DFT results

| Formula | Space group | Case | experiment | Method | Result |
|---|---|---|---|---|---|
| CsIn3Te5 | Cm | - | - | PBE | theoretical least direct gap 0.44 eV |
| AuIn2 | Fm-3m | - | - | WC | density of states within about 0.2 eV of the Fermi level 0.344 states/eV per atom; mean Fermi velocity 11.70 10⁵ m/s |
| Ac₂CuTcO₆ | P-1, #2 | - | - | r²SCAN | theoretical band gap 0.38 eV |
| TaSeS | P63mc | - | - | r²SCAN | density 7.47 g/cm³; energy above competing phases 14 meV/atom; cohesive energy 5.54 eV/atom; states at Fermi level 0.57 per eV per atom |
| Ga₂Cu | Fm-3m, #225 | (110) surface plane, 10.2 Å film | - | rSCAN | work function 4.63 eV |
| Na₄MgTe₂Cl₂ | I4/mmm, #139 | (100) surface plane, 8.8 Å film | - | LDA | surface electron affinity 3.47 eV |
| SrRu₂As₂ | I4/mmm, #139 | - | - | linear response in PBEsol | electron-phonon coupling λ 0.42 |
| Li₂Ti₂WOF₁₄ | I4₁/a, #88 | - | - | r2SCAN+rVV10 | energy of formation -3.33 eV/atom |
| CaMnNi₂P₂ | P-3m1, #164 | - | - | PBEsol | energy of formation -0.73 eV/atom |
| cesium auride | Pm-3m, #221 | +2.4% biaxial strain in the (110) plane | - | TASK | theoretical smallest direct gap 2.735 eV |
| NaIr₃O₄ | Pm-3n, #223 | - | - | PBE | density 11.92 g/cm³; cohesive energy 5.10 eV/atom; states at Fermi level 1.12 per eV per atom |
| L12 triiron aluminide | Pm-3m, #221 | - | Fe3Al (Fm-3m): formation enthalpy = -78 kJ/mol, or -0.202 eV/atom (assessed experimental data) | PBE | energy of formation -0.19 eV/atom |